LiCaLaS3 (Pnma) by r2SCAN shifted to the HSE06 gap → index of refraction along a at a wavelength of 589 nm 2.46, refractive index n along [010] at λ = 589 nm 2.43, refractive index at 589 nm for light polarized along c 2.50
Cs2TiSe3 (Cmcm), on the lattice of Cs2ZrSe3 by TASK → computed Eg (direct) 1.938 eV
PbNaCsF₆ (P312, No. 149) by SevenNet-l3i5 (machine-learned potential) → G_Hill 7.88 GPa, modulus of elasticity (Hill average) 20.27 GPa, c11 31.21 GPa, c12 15.14 GPa, c13 9.34 GPa, c33 18.97 GPa
SnGa₃Zn₂ (Cmcm, No. 63) by r²SCAN → imaginary part of the interband dielectric function at 3 eV 8.3, imaginary part of the interband dielectric function at 5 eV 1.7
Mg3CdSe4 (R-3m), on the lattice of Mg3ZnSe4 by HSEsol → computed band gap Eg 1.89 eV
CoSrF₅ (C2/c, No. 15) by r2SCAN+U → formation energy -3.06 eV/atom
PrMg(110) (Pm-3m) deposited on HfSiO₄(101) (I4₁/amd) by r2SCAN+rVV10 (remark: this method failed a lab check: work of separation) → ideal work of separation (W_sep) 1.59 J m⁻²
AgPt₃ (P4/mmm, No. 123) by GGA-PBEsol → atomic volume 15.4 Å³/atom; vs measured: AgPt3 (Pm-3m): volume 14.83 Å³/atom (diffraction)
HfCuGeSi (P4/nmm) by GGA-PBEsol → atomic volume 15.4 Å³/atom
Bi2Sb2S3 (R-3m) by r2SCAN+rVV10 → minimum anti-site pair energy 0.44 eV
P₂TeSe₆ (R3, No. 146), holes by r2SCAN+SOC (remark: The undoped crystal's own electrons and holes change the coefficient by 10 μV/K or more up to 10¹⁸ per cm³ at 900 K, and the second set's often at heavier doping and lower temperature too. Those values hang on the gap, and on giving electrons and holes the same relaxation time. r2SCAN usually makes a gap too narrow. HSE06 gives these bands a gap of 1.58 eV) → S at carrier concentration 1e+18 cm⁻³ and T = 900 K 721 μV/K, S at carrier concentration 1e+19 cm⁻³ and T = 900 K 565 μV/K, S at carrier concentration 1e+20 cm⁻³ and T = 900 K 368 μV/K, S at carrier concentration 1e+21 cm⁻³ and T = 900 K 168 μV/K
ordered Ga₀.₇₅Al₀.₂₅Sb (P-43m, No. 215), Sb_Al by r2SCAN+rVV10 with HSE06 band edges → zero-phonon line for electron capture in charge state +2 0.65 eV, relaxation energy E_rel (electron capture, initial charge +2) 0.08 eV, PL peak position for radiative electron capture by the +2 charge state 0.57 eV, emission linewidth at 300 K for electron capture by the +2 charge state 0.15 eV
PdCaSeO₆ (P312, No. 149) by r²SCAN → bulk modulus B0 121 GPa
hcp Hf (P63/mmc) by GGA-PBEsol → modulus of rigidity (G) 56 GPa, Young modulus 145 GPa; vs measured: shear modulus 55.8 GPa (single crystal, Hill average of measured single-crystal constants), Young's modulus 141 GPa (97.0 wt% Hf, 2.8 wt% Zr)
CaC₂ (P4₂/mnm, No. 136) by rVV10 → lowest optical phonon frequency at Γ (imaginary shown as negative) -82.59 cm^-1
PdRuNb₆ (Pm-3, No. 200) by r²SCAN → color coordinate L* 86, CIE 1976 a* coordinate -1, colour coordinate b* 3, C*ab 3